Calculated properties

crystal, space group, case, theory, atomic volume [Å3/atom], lab value
Al3Ag, Pm-3m, -, GGA-PBEsol, 16.4, -
Mo3Ni, Pm-3m, -, EAM (force field), 15.8, -
YAuSn, "P63mc, no. 186", -, GGA-PBE, 23.9, volume = 22.87 Å³/atom (diffraction)
K2SbAs2, "C2/m, no. 12", -, GGA-PBE, 37.1, -
rock-salt NbC, Fm-3m, at 10 GPa, MACE-MPA-0 (machine-learned potential), 11.1, NbC (Fm-3m) at ambient pressure: volume = 11.16 Å³/atom (diffraction)
Sr2CuIrO6, "I4/m, no. 87", -, GGA-PBEsol, 12.1, -
CaBe4CN2, "R-3m, no. 166", -, r²SCAN, 8.2, -
Ge2As2Te5, "P-3m1, no. 164", at 0.5 gigapascals, LDA, 26.1, -
cubic BAs, F-43m, -, r²SCAN, 13.7, volume = 13.63 Å³/atom (diffraction)
Cs4CuO4, "P-421c, no. 114", -, r²SCAN, 25.6, -
HfTaVC2, "R3m, no. 160", -, GGA-PBEsol, 12.2, -
1T-manganese diselenide, "P-3m1, no. 164", -, r2SCAN+rVV10, 20.8, MnSe2 (Pa-3): volume = 22.02 Å³/atom (diffraction)
TiTaAl2, "Pmmm, no. 47", -, GGA-PBEsol, 16.0, -
rock-salt zirconium nitride, "Fm-3m, no. 225", -, GGA-PBE, 12.1, volume = 11.99 Å³/atom (diffraction)
BAl3As4, "R3m, no. 160", -, GFN1-xTB (tight binding), 19.6, -
B1 strontium sulfide, -, -, vdW-DF-C09, 26.7, volume = 27.27 Å³/atom (diffraction)
potassium tetrafluoroborate (KBF4), "I-42m, no. 121", -, GGA-PBE, 16.6, KBF4 (Pnma): volume = 11.61 Å³/atom (diffraction)
Nb3VN4, P-6m2, -, GGA-PBEsol, 9.9, -
SrAu2Al2, "I4/mmm, no. 139", -, r²SCAN, 21.7, -
KNbO2S, "P4mm, no. 99", -, r2SCAN+rVV10, 18.1, -
BeSiN2, Pmc21, -, r2SCANh, 8.2, BeSiN2 (Pna21): volume = 8.36 Å³/atom (diffraction)
NaIn2, "Fd-3m, no. 227", -, r²SCAN, 27.3, -
MgScB4, "Pmmm, no. 47", -, PET-OMAD-S (machine-learned potential), 9.6, -
LiNCO, "R3m, no. 160", -, r²SCAN, 10.6, -